Reported measurements

Q: What cell volume has been measured for Fe2TiO4 (ulvöspinel, inverse spinel, Fd-3m, Z = 8, 298 K)?
A: 622 Å³, or 11.11 Å³ per atom.

Q: What cell volume has been measured for Ca3Fe2Si3O12 (Ia-3d, 160 atoms per cell, 350 K, diffraction)?
A: 1758 Å³, or 10.98 Å³ per atom.

Q: What cell volume has been measured for CaCu2Ge2 (ThCr2Si2 type, I4/mmm, Z = 2)?
A: 175.3 Å³, or 17.53 Å³ per atom.

Q: What cell volume has been measured for C19H18 (P-1, 74 atoms per cell, 90 K, diffraction)?
A: 697.9 Å³, or 9.43 Å³ per atom.

Task: give the experimental result for YCo5 (P6/mmm, 6 atoms per cell).
Answer: cell volume 84.38 Å³, or 14.06 Å³ per atom

Q: What cell volume has been measured for Nd2Mn3Cu9As7 (P-6, Z = 1, 173 K, X-ray diffraction)?
A: 337.1 Å³, or 16.05 Å³ per atom.

Q: What cell volume has been measured for RbDy2CuSe4 (Cmcm, 32 atoms per cell, 153 K, diffraction)?
A: 829.9 Å³, or 25.94 Å³ per atom.

Q: What cell volume has been measured for EuTe2 (CuAl2-type tetragonal, I4/mcm, Z = 4, single crystal, 150 K, single-crystal XRD)?
A: 397.5 Å³, or 33.13 Å³ per atom.

Q: What cell volume has been measured for OsP2 (Pnnm, Z = 2, single crystal, 120 K, single-crystal X-ray diffraction)?
A: 86.73 Å³, or 14.45 Å³ per atom.

Q: What cell volume has been measured for NaBrO3 (P213, 20 atoms per cell, gamma-irradiated to 5.11 Mrad, X-ray symmetric focusing camera)?
A: 301.8 Å³, or 15.09 Å³ per atom.

Task: give the experimental result for NaF (Fm-3m, Z = 4, powder, X-ray diffraction).
Answer: cell volume 99.52 Å³, or 12.44 Å³ per atom

Q: What cell volume has been measured for KSr4B3O9 (Ama2, Z = 4, 296 K, diffraction)?
A: 907.4 Å³, or 13.34 Å³ per atom.